DFT results

Q: What does r2SCAN+U give for double perovskite Mn2FeReO6?
A: The Pugh ratio (K/G) is 2.50, the v_l is 5.83 km s⁻¹, the speed of sound (transverse waves) is 2.97 km s⁻¹, the average sound speed v_avg is 3.33 km s⁻¹, the θ_Debye is 449 K and the κ_min is 1.3 W/m-K.

Task: estimate the DFT (r2SCAN) result for Nb2RuPd (P4/mmm) (remark: metallic, and in good metals electrons carry most of the heat).
Answer: Pugh ratio (K/G) 2.91, v_l 5.50 km s⁻¹, speed of sound (transverse waves) 2.67 km s⁻¹, average sound speed v_avg 3.00 km s⁻¹, θ_Debye 354 K and κ_min 0.95 W/m-K

Task: estimate the DFT (r2SCAN) result for MnIr2Zn (Fm-3m) (remark: metallic, and in good metals electrons carry most of the heat).
Answer: Pugh ratio (K/G) 2.17, v_l 4.93 km s⁻¹, speed of sound (transverse waves) 2.63 km s⁻¹, average sound speed v_avg 2.94 km s⁻¹, θ_Debye 367 K and κ_min 1.0 W/m-K

Task: estimate the DFT (r2SCAN) result for La3Co2Zn2 (C2/m) (remark: metallic, and in good metals electrons carry most of the heat).
Answer: Pugh ratio (K/G) 3.26, v_l 3.35 km s⁻¹, speed of sound (transverse waves) 1.56 km s⁻¹, average sound speed v_avg 1.76 km s⁻¹, θ_Debye 182 K and κ_min 0.43 W/m-K

Task: estimate the DFT (r2SCAN) result for BaPtTeO6 (P312).
Answer: Pugh ratio (K/G) 2.54, v_l 4.87 km s⁻¹, speed of sound (transverse waves) 2.48 km s⁻¹, average sound speed v_avg 2.78 km s⁻¹, θ_Debye 331 K and κ_min 0.88 W/m-K

Task: estimate the DFT (r2SCAN) result for alpha-cristobalite SiO2 (P41212).
Answer: Pugh ratio (K/G) 0.35, v_l 5.56 km s⁻¹, speed of sound (transverse waves) 4.28 km s⁻¹, average sound speed v_avg 4.58 km s⁻¹, θ_Debye 561 K and κ_min 1.3 W/m-K
In the lab, it shows a Debye temperature of 475 K (α-cristobalite, calorimetric, low-temperature limit, approximate). In the lab, SiO2 (C2/c) shows a mean speed of sound of 5.042 km/s (measured elastic constants). In the lab, SiO2 (amorphous) shows a transverse speed of sound of 3764 m/s (293 K, fused silica). In the lab, SiO2 (α-quartz, P3121) shows a longitudinal speed of sound of 6.05 km/s (298 K).

Task: estimate the DFT (r2SCAN) result for Ba3(BO3)2 (barium orthoborate) (C2/m).
Answer: Pugh ratio (K/G) 2.24, v_l 4.39 km s⁻¹, speed of sound (transverse waves) 2.32 km s⁻¹, average sound speed v_avg 2.59 km s⁻¹, θ_Debye 308 K and κ_min 0.80 W/m-K

Q: What does DFT (r2SCAN) give for CaPtGe (Pnma) (remark: metallic, and in good metals electrons carry most of the heat)?
A: The Pugh ratio (K/G) is 2.53, the v_l is 4.19 km s⁻¹, the speed of sound (transverse waves) is 2.13 km s⁻¹, the average sound speed v_avg is 2.39 km s⁻¹, the θ_Debye is 264 K and the κ_min is 0.65 W/m-K.

Task: estimate the DFT (r2SCAN) result for Ta4NiAs (I422) (remark: metallic, and in good metals electrons carry most of the heat).
Answer: Pugh ratio (K/G) 1.75, v_l 5.25 km s⁻¹, speed of sound (transverse waves) 2.99 km s⁻¹, average sound speed v_avg 3.32 km s⁻¹, θ_Debye 393 K and κ_min 0.98 W/m-K

Q: What does DFT (r2SCAN) give for Ta4GaSiC2 (P-6m2) (remark: metallic, and in good metals electrons carry most of the heat)?
A: The Pugh ratio (K/G) is 2.00, the v_l is 5.39 km s⁻¹, the speed of sound (transverse waves) is 2.95 km s⁻¹, the average sound speed v_avg is 3.29 km s⁻¹, the θ_Debye is 407 K and the κ_min is 1.1 W/m-K.

Task: estimate the DFT (r2SCAN) result for Sc6Co5Ir (Cmmm) (remark: metallic, and in good metals electrons carry most of the heat).
Answer: Pugh ratio (K/G) 1.58, v_l 5.53 km s⁻¹, speed of sound (transverse waves) 3.24 km s⁻¹, average sound speed v_avg 3.59 km s⁻¹, θ_Debye 427 K and κ_min 1.1 W/m-K

Task: estimate the DFT (r2SCAN) result for La2Pt6Zn (P-3m1) (remark: metallic, and in good metals electrons carry most of the heat).
Answer: Pugh ratio (K/G) 3.71, v_l 3.73 km s⁻¹, speed of sound (transverse waves) 1.66 km s⁻¹, average sound speed v_avg 1.87 km s⁻¹, θ_Debye 209 K and κ_min 0.55 W/m-K

Q: What does DFT (r2SCAN) give for Ti5RuZn4 (P4/mmm) (remark: metallic, and in good metals electrons carry most of the heat)?
A: The Pugh ratio (K/G) is 2.00, the v_l is 5.69 km s⁻¹, the speed of sound (transverse waves) is 3.12 km s⁻¹, the average sound speed v_avg is 3.48 km s⁻¹, the θ_Debye is 419 K and the κ_min is 1.1 W/m-K.

Q: What does DFT (r2SCAN) give for Nb6InSi (Pm-3) (remark: metallic, and in good metals electrons carry most of the heat)?
A: The Pugh ratio (K/G) is 2.99, the v_l is 5.51 km s⁻¹, the speed of sound (transverse waves) is 2.65 km s⁻¹, the average sound speed v_avg is 2.98 km s⁻¹, the θ_Debye is 341 K and the κ_min is 0.89 W/m-K.

Q: What does DFT (r2SCAN) give for TiPd2Zn (Fm-3m) (remark: metallic, and in good metals electrons carry most of the heat)?
A: The Pugh ratio (K/G) is 4.86, the v_l is 4.83 km s⁻¹, the speed of sound (transverse waves) is 1.94 km s⁻¹, the average sound speed v_avg is 2.20 km s⁻¹, the θ_Debye is 267 K and the κ_min is 0.81 W/m-K.

Q: What does r2SCAN+U give for GaVO3 (P2_1/m)?
A: The Pugh ratio (K/G) is 1.88, the v_l is 6.26 km s⁻¹, the speed of sound (transverse waves) is 3.49 km s⁻¹, the average sound speed v_avg is 3.88 km s⁻¹, the θ_Debye is 514 K and the κ_min is 1.5 W/m-K.